First-principles data

Task: estimate the r2SCAN meta-GGA result for BaPt4Zn9 [I4/mcm].
Answer: computed band-gap energy 0.0 eV

Q: What does MS1 give for ZrNb2Si6 [C222]?
A: The computed band-gap energy is 0.0 eV.

Task: estimate the HSE06 hybrid DFT result for SmCuW2O8 [P-1] (remark: 4f levels left out).
Answer: computed band-gap energy 2.6 eV

Task: estimate the r2SCAN meta-GGA result for orthorhombic SrPdZn2Si [No. 44].
Answer: computed band-gap energy 0.0 eV

Q: What does HSE06 hybrid DFT give for trigonal Ba3Mg2Cu2Bi4 [No. 164]?
A: The computed band-gap energy is 0.4 eV.

Task: estimate the HSE06 hybrid DFT result for CeV2O6(IO3) [Pbcm].
Answer: computed band-gap energy 1.8 eV

Q: What does HSE06 hybrid DFT give for Na2MnSe3 [C2/m]?
A: The computed band-gap energy is 0.7 eV.

Task: estimate the HSE06 hybrid DFT result for orthorhombic LiNiU2S5 [No. 36].
Answer: computed band-gap energy 0.5 eV

Q: What does HSE06 hybrid DFT give for tetragonal ordered Hf0.75Ti0.25O2 [No. 115]?
A: The computed band-gap energy is 3.8 eV.

Task: estimate the r2SCAN meta-GGA result for monoclinic SrVOSe2 [No. 12].
Answer: computed band-gap energy 0.0 eV

Task: estimate the WC result for Zr2Pt [Immm].
Answer: computed band-gap energy 0.0 eV

Q: What does HSE06 hybrid DFT give for NaCa2RuO6 [P21/c]?
A: The computed band-gap energy is 1.1 eV.

Task: estimate the r2SCAN meta-GGA result for NbNi4Ga [C2/m].
Answer: computed band-gap energy 0.0 eV

Task: estimate the HISS+SOC result for Cu2TiS3 [C2/m] (on the lattice of Cu2HfS3).
Answer: computed band-gap energy 1.7 eV

Task: estimate the r²SCAN+D4 result for monoclinic BaSiP2O8 [No. 12] (at a pressure of 6 GPa).
Answer: computed band-gap energy 6.6 eV

Task: estimate the r²SCAN+rVV10 result for Rb2K3NaI6 [C2/m].
Answer: computed band-gap energy 4.4 eV

Q: What does HSE06 hybrid DFT give for orthorhombic Ga4SnSb2Te [No. 42] (biaxial ε∥ = +1.6%, (001) plane)?
A: The computed band-gap energy is 0.2 eV.

Task: estimate the WC result for Ni2SiO4 [Fd-3m] (-1.5% uniaxial strain along [111]).
Answer: computed band-gap energy 0.9 eV

Q: What does r²SCAN+rVV10 give for Cd5TeSe4 [Imm2]?
A: The computed band-gap energy is 0.8 eV.
Measurements on CdSe0.8Te0.2 (alloy, P63mc) find a band gap of 1.56 eV (film, optical absorption).

Task: estimate the HSE06 hybrid DFT result for orthorhombic scandium thiophosphate (ScPS4) [No. 52].
Answer: computed band-gap energy 3.1 eV

Task: estimate the HSE06 hybrid DFT result for hexagonal Ba3Sr3Bi2N2 [No. 194].
Answer: computed band-gap energy 1.3 eV

Q: What does GW (G0W0@r²SCAN) give for monoclinic C8H7NO2 [No. 4] (at a pressure of 1 GPa)?
A: The computed band-gap energy is 4.5 eV.

Q: What does vdW-DF-cx give for orthorhombic ordered Mg0.5Cd0.5Se [No. 38] (biaxial ε∥ = +0.5%, (100) plane)?
A: The computed band-gap energy is 1.5 eV.

Q: What does HSE06 hybrid DFT give for CrFeRuSi [F-43m] (remark: HSE06's gap comes out well under the semilocal one, so its electrons may have settled in another state)?
A: The computed band-gap energy is 0.0 eV.